Formula & Symmetry & System & Theory & Result & experimental value \\
\hline
AgCuPO4 & P21/c & - & r2SCAN and HSE06 & electronic part of the relative permittivity (ε$_{el}$) 3.51; ε$_{ionic}$ 5.87; refractive index 1.87; Δn 0.100; reflectance R (hν < E$_g$) 0.092; high-frequency polarizability α$_∞$ 8.90 Å³ per formula unit & - \\
CuGePSe & R3m & partner: MgO(001), face: (1 1 0) & r2SCAN+rVV10 & r2SCAN+rVV10 work of adhesion to MgO(001) 0.29 J/m^2 & - \\
CClAs & I4mm & - & r2SCAN+D3(BJ) & formation energy 0.86 eV atom⁻¹ & - \\
Y$_2$Ag$_{15}$Zn$_2$ & R$\bar{3}$m & - & r²SCAN & width of the hyperbolic frequency range 0.00 eV; average interband dielectric loss factor ε″ over the 800–2500 nm band 44 & - \\
NiPSe & Pmn2$_1$ & - & r²SCAN & P 3p projected DOS at the Fermi level (states/eV per P atom) 0.37; Ni 3d projected DOS at the Fermi level (states/eV per Ni atom) 0.85; Se 4p projected DOS at the Fermi level (states/eV per Se atom) 0.37 & - \\
CsRb2MnO4 & I-42m & at 0.5 GPa & HSE & ΔV/V$_0$ -1.540 % & - \\
chalcopyrite zinc silicon phosphide & I$\bar{4}$2d & - & GGA-PBE & bulk modulus 84 GPa & bulk modulus 97.5 GPa (powder) \\
SrMnO$_3$(100) covered by SrTiO$_3$(100) & - & - & r2SCAN+rVV10 with HSE06 band edges & hole barrier from SrTiO$_3$ into SrMnO$_3$ -0.188 eV; electron barrier from SrMnO$_3$ into SrTiO$_3$ 1.20 eV & - \\
CuAu3In & Pmmn & - & r²SCAN & average interband dielectric loss factor ε″ over the 800–2500 nm band 49 & - \\
NbHSeS & R3m & - & r2SCAN+rVV10 & electron band mass 0.70 m_0 & - \\
Ba3SrSn2S8 & C2 & - & r2SCAN+SOC & formation energy -1.69 eV atom⁻¹ & - \\
AuAlS$_2$ (10$\bar{1}$1) surface & P6$_3$/mmc & top layer a half-occupied layer of Al, then S & r²SCAN & outward relaxation of surface Al atoms relative to the slab center -0.96 Å & - \\